compound  symmetry  system  functional  remark  atomic volume [Å^3/atom]  experiment
NaCl-type SbAl  -  -  GGA-PBEsol  -  23  SbAl (F-43m): volume 28.86 Å³/atom (diffraction)
inverse trirutile Cr2WO6  P4_2/mnm, No. 136  -  r2SCAN+U  -  10  volume 10.35 Å³/atom (diffraction)
Hg1 N2  C2/m, No. 12  -  rev-vdW-DF2  -  26  -
Ca6 Ga1 Sb2  P-62m, No. 189  -  r2SCAN+rVV10  -  30  -
Al2 S1 Se2  I4_1md, No. 109  at 4 GPa  r²SCAN  -  24  -
Au3 Cu3 Pt2  Pm, No. 6  Pm site ordering, fraction of unlike pairs = 43%  optB88-vdW  -  15  -
Na2ScPSe2S2  P2/m  -  GGA-PBEsol  -  20  -
Tl2Cd2(SO4)3  P213  -  SCAN  -  15  volume 14.89 Å³/atom (295 K, diffraction)
Au1 Bi1 S2  R-3m, No. 166  -  HSE06  -  29  -
Li2 Nb1 O6 P1  R-3, No. 148  -  r2SCANh  -  9  -
Ni3Rh13  Amm2  -  r²SCAN  -  13  -
ordered Ba0.75Sr0.25  P4/mmm, No. 123  -  GGA-PBEsol  -  56  -
Hg1 Pb4 S5  R-3m, No. 166  -  GGA-PBEsol  -  25  -
C2 Ta1 Ti3  P-3m1, No. 164  -  MACE-MPA-0 (machine-learned potential)  -  13  -
B4 Nb3  Immm, No. 71  -1% biaxial strain parallel to (100)  HSE06  -  10  unstrained B4 Nb3 (Immm): volume 10.97 Å³/atom (diffraction)
Mg1 Rh4 Y1  F-43m, No. 216  -  PET-OMAD-S (machine-learned potential)  -  16  -
Os4Ga12Al  C2/m  -  r²SCAN  -  16  -
Br6 In1 Mn1 V1  P312, No. 149  -  LDA  -  27  -
NbW3Si8  Pmmm  -  SCAN  -  14  -
Rb3LuBrCl5  P1  -  HSE06  -  36  -
LaCu4Ga  Cmmm  -  r²SCAN  -  16  -
Ag4 In1  C2/m, No. 12  -  PET-MAD-S 1.6 (machine-learned potential)  doubtful  18  -
Fe8 Mg3 Nb1  R3m, No. 160  -  r²SCAN  -  14  -
MgMn2AuN  P4/mmm  -  r²SCAN  -  14  -
Al2 Si2 Tb1  P-3m1, No. 164  -  r²SCAN  -  20  volume 20.00 Å³/atom (diffraction)
MgIr2  P63/mmc  -  r²SCAN  -  16  volume 16.17 Å³/atom (diffraction)
As2 Ba4 Te1  Cc, No. 9  -  r2SCAN+rVV10  -  37  -
Br1 Cs5 F4  C2/m, No. 12  -  r2SCAN+rVV10  -  30  -
SbSiTe3  R-3  -  HSE06+D3  -  30  -
Ca1 Fe1 Sn3  Pm-3n, No. 223  -  r²SCAN  -  23  -
Mn3Pt7  C2/m  -1% uniaxial strain along [010]  PET-OMat-S (machine-learned potential)  -  15  -
La2 Rh3 Sn4 Zn1  P-4m2, No. 115  -  r²SCAN  -  22  -